{"compound": "NaCl-type SrSe", "system": "biaxially strained by +3% in the (001) plane", "method": "HSE06@PBE", "calculated min. direct gap [eV]": 3.686, "lab value": "unstrained SrSe (Fm-3m): smallest direct gap 4.47 eV (single crystal, optical spectra)"}
{"compound": "LiBaAs", "space_group": "P-6m2", "system": "at 0.5 GPa", "method": "PBEsol", "a [Å]": 4.482, "cell length c [Å]": 4.509, "volumetric mass density [g/cc]": 4.641, "mean nearest-neighbour (NN) spacing [Å]": 2.869, "shortest bond length from As to its first coordination sphere [Å]": 2.587, "longest As–neighbour distance in the first coordination sphere [Å]": 2.587}
{"compound": "IrPSe", "space_group": "Pbca, no. 61", "method": "HSE06+D3", "formation energy per atom [eV per atom]": -0.87}
{"compound": "UB2O6", "space_group": "C2", "method": "HSE06", "calculated E_gap [eV]": 4.77}
{"compound": "manganese technetium oxide MnTcO3", "space_group": "R3c, no. 161", "system": "j: 0.35, double counting: following, kelvin: 600", "method": "PBEsol+DMFT at 600 K with J = 0.35 eV", "smaller of the magnetic-ion shares of the valence and conduction band edge states in DMFT, taken as 0 when no gap exists or a wide band sets it [%]": 67}
{"compound": "La-Mg-Mn-Ni compound La4Mg3MnNi16", "space_group": "P-43m, no. 215", "method": "r2SCAN", "largest site-resolved magnetic moment [μB]": 4.26, "saturation magnetization [T]": 0.26, "absolute value of the spin polarization at EF [%]": 67, "E(lowest non-FM order) − E(FM) [meV per magnetic atom]": 55.7}
{"compound": "potassium zinc scandium telluride KZnScTe3", "space_group": "Cmcm, no. 63", "method": "r2SCAN", "static dielectric constant": 15.8}
{"compound": "layered LiRhO2", "space_group": "R-3m, no. 166", "system": "temperature: 300, grain: 20", "method": "r2SCAN", "κL along the highest-κ direction at room temperature (r2SCAN, BTE) [W/m-K]": 8.78, "κ_lat along the lowest-conductivity axis (T = 300 K, BTE, r²SCAN) [W/m-K]": 2.91, "lattice thermal conductivity anisotropy ratio κ_max/κ_min at room temperature (BTE, r2SCAN)": 3.02, "Tr(κL)/3 of the isotopically pure material at room temperature (BTE, r2SCAN functional) [W/m-K]": 6.85, "mean relative phonon linewidth at room temperature (BTE, r2SCAN) [%]": 5.6, "off-diagonal share of the lattice thermal conductivity at room temperature from r2SCAN Boltzmann transport [%]": 5}
{"compound": "La-Ir-Pt-Sn compound La3IrPt2Sn3", "space_group": "P-62m, no. 189", "method": "r2SCAN", "formation energy ΔEcp relative to the most competing phases [meV atom⁻¹]": -44, "total density of states (TDOS) at EF [per eV per atom]": 0.30}
{"compound": "scandium ruthenium antimonide ScRuSb", "space_group": "Pnma, no. 62", "method": "PBE", "volumetric mass density [g/cc]": 7.65, "formation energy ΔEcp relative to the most competing phases [meV atom⁻¹]": 31, "atomisation energy per atom [eV per atom]": 5.19, "total density of states (TDOS) at EF [per eV per atom]": 0.28}
{"compound": "AlBO3", "space_group": "C2/c, no. 15", "method": "HSE06", "calculated minimum vertical gap between the valence and conduction bands [eV]": 8.84}
{"compound": "Fe2BrF5", "space_group": "Cmmm, no. 65", "method": "r²SCAN+rVV10", "magnetic moment [μB per atom]": 0.00}
{"compound": "calcium zinc bromide Ca2Zn2Br", "space_group": "R-3m, no. 166", "method": "r²SCAN+rVV10", "calculated E_gap [eV]": 0.00}
{"compound": "cesium rubidium chloride Cs2RbCl3", "space_group": "Immm, no. 71", "method": "DD-r²SCANH with spin-orbit coupling", "calculated E_gap [eV]": 8.42}
{"compound": "GaAs incorporating 50% GaP and 10^18.55 beryllium atoms per cm³, grown at 800 °C with anion share 0.57 under a hydrogen pressure of 10^−1 bar and subsequently heat-treated at 550 °C", "method": "HSE (33% exact exchange) with charged-cell correction", "acceptor binding energy [eV]": 0.0298}
{"compound": "barium palladium antimonide BaPdSb", "space_group": "P63/mmc, no. 194", "method": "r2SCAN", "V/N [Å3/atom]": 30.2}
{"compound": "rock-salt PbSe", "space_group": "Fm-3m", "system": "at 2 GPa", "method": "PBEsol", "a [Å]": 6.034, "volumetric mass density [g/cc]": 8.653, "mean nearest-neighbour (NN) spacing [Å]": 3.017, "shortest bond length from Pb to its first coordination sphere [Å]": 3.017, "longest Pb–neighbour distance in the first coordination sphere [Å]": 3.017, "volume change [%]": -3.394, "lab value": "PbSe (cubic, Fm-3m) at ambient pressure: a = 6.13 Å, density 8.15 g/cm³"}
{"compound": "AuGeP", "space_group": "Cc", "method": "optB86b-vdW", "magnetic moment [μB per atom]": 0.00}
{"compound": "MgCdSSe", "space_group": "Pmm2, no. 25", "method": "PET-OMat-S (machine-learned potential)", "bulk elastic modulus [GPa]": 49}
{"compound": "Be2GeO4", "space_group": "R-3", "method": "an optimally tuned hybrid with spin-orbit coupling", "calculated E_gap [eV]": 7.88}
{"compound": "barium zirconium selenide BaZrSe3", "space_group": "Pnma, no. 62", "system": "temperature: 300", "method": "Boltzmann equation in PET-MAD, on a structure that the potential relaxed and DFT didn't", "average lattice thermal conductivity at room temperature from the Boltzmann transport equation with a machine-learned potential [W/m-K]": 1.56, "highest principal lattice thermal conductivity at room temperature from the Peierls–Boltzmann equation with a machine-learned force field [W/m-K]": 1.79, "Boltzmann-transport lattice thermal conductivity κl along the poorest-conducting direction at room temperature from a machine-learned force field [W/m-K]": 1.32, "MLIP-based Boltzmann-transport lattice thermal conductivity anisotropy (highest/lowest direction) at room temperature": 1.36, "mean phonon thermal conductivity κph at room temperature for isotopically pure material (Boltzmann transport, machine-learned force field) [W/m-K]": 1.57, "avg. phonon linewidth/frequency (300 K, BTE, ML potential) [%]": 3.7}
{"compound": "Ca-Pt-Al compound CaPt2Al", "space_group": "R-3m, no. 166", "method": "r2SCAN", "volumetric mass density [g/cc]": 9.46, "atomisation energy per atom [eV per atom]": 5.24, "total density of states (TDOS) at EF [per eV per atom]": 0.34}
{"compound": "cubic Laves phase HfCo2", "system": "double counting: fixed, kelvin: 600", "method": "PBEsol+DMFT at 600 K with a fixed double counting", "smaller of the magnetic-ion shares of the valence and conduction band edge states in DMFT, taken as 0 when no gap exists or a wide band sets it [%]": 0.0, "mean persistent Co moment (DMFT) [μB]": 0.3}
{"compound": "Si5Sn", "space_group": "R32, no. 155", "method": "PET-MAD-S 1.6 (machine-learned potential)", "bulk elastic modulus [GPa]": 66}
{"compound": "thallium indium selenide TlInSe2", "space_group": "I-4m2, no. 119", "method": "an optimally tuned hybrid with spin-orbit coupling", "calculated E_gap [eV]": 1.48, "lab value": "TlInSe2 (I4/mcm): band gap 1.1 eV"}
{"compound": "hafnium tungsten silicide HfWSi", "space_group": "P3m1, no. 156", "method": "PET-MAD-S 1.6 (machine-learned potential)", "bulk elastic modulus [GPa]": 155}
{"compound": "Al2AsSb", "space_group": "P3m1, no. 156", "method": "PBE", "directionally averaged hole effective mass (harmonic mean) [m0]": 0.234}
{"compound": "silver aluminum tungsten oxide AgAlWO5", "space_group": "Cc, no. 9", "method": "r2SCAN", "volumetric mass density [g/cc]": 6.43, "formation energy ΔEcp relative to the most competing phases [meV atom⁻¹]": 61, "atomisation energy per atom [eV per atom]": 5.77}
{"compound": "palladium germanide Pd3Ge", "space_group": "Pbam, no. 55", "method": "r2SCAN", "volumetric mass density [g/cc]": 10.48, "formation energy ΔEcp relative to the most competing phases [meV atom⁻¹]": 152, "atomisation energy per atom [eV per atom]": 4.33, "total density of states (TDOS) at EF [per eV per atom]": 0.40}
{"compound": "Ge2STe", "space_group": "R3m, no. 160", "system": "biaxially strained by +1% in the (0001) plane", "method": "rev-vdW-DF2", "bulk elastic modulus [GPa]": 38}
{"compound": "Y3GeC", "space_group": "Pm-3m, no. 221", "method": "r²SCAN+rVV10", "solar absorption efficiency of a flat surface [%]": 55, "−ε′/ε″ (633 nm)": 0.00, "reflectance at 633 nm [%]": 44, "visible light transmittance of a film 10 nm thick [%]": 32, "reflectance contrast between polarisations at 633 nm [points]": 0, "average interband ε2 from 800 to 2500 nm": 12.0}
{"compound": "strontium tin sulfide SrSnS3", "space_group": "Pnma, no. 62", "method": "HSE06", "calculated minimum vertical gap between the valence and conduction bands [eV]": 1.93, "calculated band gap with SOC [eV]": 1.61}